- BaCa3Te4 (space group Cmmm): r²SCAN lowest ω_opt(Γ) (< 0 if imaginary) 52.08 cm⁻¹, ε∞ (isotropic average) 5.796, long-wavelength index of refraction (isotropic average) 2.408
- Ti4CrCo3 (space group P4/mmm, tetragonal): r²SCAN Ti 3d orbital occupancy per atom 2.9, occupied Ti 3d band center relative to the Fermi level -2.12 eV, Cr 3d orbital occupancy per atom 5.2, occupied Cr 3d band center relative to the Fermi level -1.74 eV, Co 3d orbital occupancy per atom 7.8, occupied Co 3d band center relative to the Fermi level -2.55 eV
- LaZr2Cu (space group P4mm, tetragonal): r²SCAN ε2^inter(0.5 eV) 58, ε2^inter(0.75 eV) 77, ε2^inter(1 eV) 60, ε2^inter(1.25 eV) 43, ε2^inter(1.5 eV) 35, ε2^inter(2 eV) 21
- Sr4PdSn (space group C2/c): r²SCAN zz component of the Pd electric-field-gradient tensor in its principal axis system 7.31 ×10²¹ V/m², ηQ(Pd) 0.11, Pd quadrupolar coupling constant CQ (absolute value) 117 MHz, highest ν_NQR(Pd) 34.9 MHz, zz component of the Sn electric-field-gradient tensor in its principal axis system 10.2 ×10²¹ V/m², ηQ(Sn) 0.10
- HfIrPdAl (space group F-43m, cubic): r²SCAN Hf-5d N(EF) per eV per Hf atom 0.51, Ir-5d N(EF) per eV per Ir atom 0.50, Pd-4d N(EF) per eV per Pd atom 0.34, Al-3p N(EF) per eV per Al atom 0.40
- Sr6ZnRu2O12 (space group C2/m, monoclinic): r²SCAN ΔE_hull 0.0 meV per atom, energy of cohesion 5.21 eV/atom, D_calc 5.63 g/cc
- Ba3MnNb2O9 (barium manganese niobate) (space group P-3m1, trigonal): r²SCAN+U (remark: without LO-TO splitting) maximum zone-center phonon frequency (no LO-TO splitting) 786 cm⁻¹
- SbSe (space group Imm2), -4.5% biaxial strain in the (010) plane: LDA calculated energy gap 0.00 eV
- LaCoAl4 (space group Cmcm, orthorhombic): r²SCAN CIELAB lightness L* 79, a* 0.00, colour coordinate b* -1, CIE 1976 a,b chroma 1
- Ca3MgHfSi3O12 (space group Ia-3, cubic): an estimate of Ce³⁺'s light (PBEsol ΔSCF and a learned potential's force constants, scaled to measurement) estimated Ce³⁺ 5d–4f photoluminescence (PL) energy 2.41 eV
- GeTeSe (space group Pmm2): r²SCAN+rVV10 Ge-4s N(EF) per eV per Ge atom 0.11, Ge-4p N(EF) per eV per Ge atom 0.050, Te-5s N(EF) per eV per Te atom 0.005, Te-5p N(EF) per eV per Te atom 0.50, Se-4p N(EF) per eV per Se atom 0.14
- Sr2CdPSb (space group Cmc2_1, orthorhombic): DD-RSH-CAM calculated energy gap 1.06 eV
- Pd3Ag2Se2 (space group C2/m, monoclinic): r²SCAN real part ε1 of the complex permittivity for 633 nm light -1.9, dielectric loss factor ε″ at 633 nm wavelength 14
- MgZrIn (space group Amm2): r²SCAN V/N 21.8 Å3/atom
- BaMgZn2 (space group Amm2): HSE (remark: without LO-TO splitting) maximum zone-center phonon frequency (no LO-TO splitting) 190 cm⁻¹
- 1L-InSe/Ir(111) interface: r²SCAN+rVV10 with HSE06 band edges (remark: this method failed a lab check: a barrier's change between two contacts, against spectra) Schottky barrier to the conduction band 0.556 eV, Schottky barrier to the valence band 1.856 eV